DFT results

* triclinic BaBiO(AsO4) (P-1, #2): r2SCAN C44 27.0 GPa, C55 28.6 GPa, C66 30.5 GPa, C14 2.0 GPa, C15 8.4 GPa, C16 -6.0 GPa
* rhombohedral Sc2SiSe (R-3m, #166): revTPSS density of states within about 0.2 eV of the Fermi energy 0.244 states/eV per atom, average band velocity magnitude at E_F 4.997 10⁵ m/s
* rhombohedral CoPt2Pd (R-3m, #166), (11-20)-oriented surface, thickness t = 4.1 Å: WC WF 4.71 eV
* monazite-type SrCrO4, temperature: 300 K: r2SCAN lattice thermal conductivity along the a axis 1.6 W/m·K, lattice thermal conductivity κ_l in the b direction 1.4 W/m·K, κ_L,c 1.5 W/m·K
* cubic Tl3VS4 (I-43m, #217): r2SCAN average volume per atom 27.3 A^3/atom; vs experiment: volume = 26.41 Å³/atom (diffraction)
* monoclinic ordered GeTe0.8Se0.2 (C2/m, #12), conduction electrons: r2SCAN with spin–orbit coupling (remark: The undoped crystal's own electrons and holes change the coefficient by 10 μV/K or more up to 10¹⁸ per cm³ at 300 K, up to 10¹⁹ at 600 K and up to 10²⁰ at 900 K, and the second set's often at heavier doping and lower temperature too. Those values, of which some even have their sign reversed, hang on the gap, and on giving electrons and holes the same relaxation time. r2SCAN usually makes a gap too narrow. HSE06 gives these bands a gap of 0.28 eV) (PF/τ)_max (300 K, abs(S) ≥ 100 μV/K) 31 ×10¹⁰ W/(m K² s)
* In4Ga3P3As4 (R3m), -1.5% uniaxial strain along [0001]: r2SCAN lowest q = 0 optical phonon frequency ν_opt (minus sign if imaginary) 30.69 cm⁻¹
* tetragonal ordered Cd0.2Zn0.8O (I-4m2, #119): r2SCAN with spin–orbit coupling VB spin splitting 0.00 meV, energy separation of the spin-split conduction bands 0.00 meV
* monoclinic ordered Hf0.5Zr0.5S3 (Pm, #6), conduction electrons: HSE06 with spin–orbit coupling Seebeck coefficient α for a doping density of 1e+18/cm³ at 600 K -597 μV/K, Seebeck coefficient α for a doping density of 1e+19/cm³ at 600 K -399 μV/K, Seebeck coefficient α for a doping density of 1e+20/cm³ at 600 K -202 μV/K, Seebeck coefficient α for a doping density of 1e+21/cm³ at 600 K -52 μV/K
* TiRe on AlGaAs2(001): r2SCAN interfacial energy per unit area (γ_int) 0.25 J/m2
* orthorhombic PbSnSeS (Pmm2, #25): r2SCAN+rVV10+SOC average volume per atom 26.7 A^3/atom
* orthorhombic Ni7Ge4 (Imm2, #44): PBEsol+DMFT at 600 K with a fixed double counting, paramagnetic DMFT gap in the paramagnetic phase 0.0 eV, DMFT mass enhancement 1/Z 1.35, DMFT Sommerfeld coefficient per mole of formula units 17.2 mJ/(mol K²), largest equal-time local moment along one axis in DMFT 1.00 μB, largest screened local moment along one axis from paramagnetic DMFT 0.09 μB
* tetragonal La2PdCu3As4 (P-4m2, #115), Y-for-La substitution, 1 of 8 replaced: PBEsol energy of substitution 0.63 eV
* tetragonal YInBi2 (P4/mmm, #123): r2SCAN+rVV10 compression modulus 52 GPa
* ErMoO4F (P21/c), interstitial H: r2SCAN with HSE06 band edges zero-phonon transition energy for hole capture by the q = 0 defect 3.81 eV, Franck–Condon shift for hole capture at charge 0 1.18 eV, ⟨ħω⟩ (h⁺ capture, initial q = 0) 89 meV, lower bound on the Huang–Rhys factor S for hole capture in charge state 0 13.3, classical energy barrier for hole capture by multiphonon emission at charge 0 1.46 eV, E_em (radiative h⁺ capture, initial charge 0) 2.62 eV
* chalcopyrite BeSiP2, Si antisite on the Be site: r2SCAN with HSE06 band edges (remark: further charges may be stable) number of unpaired electrons (q = +2) 0.00, number of unpaired electrons (q = +1) 1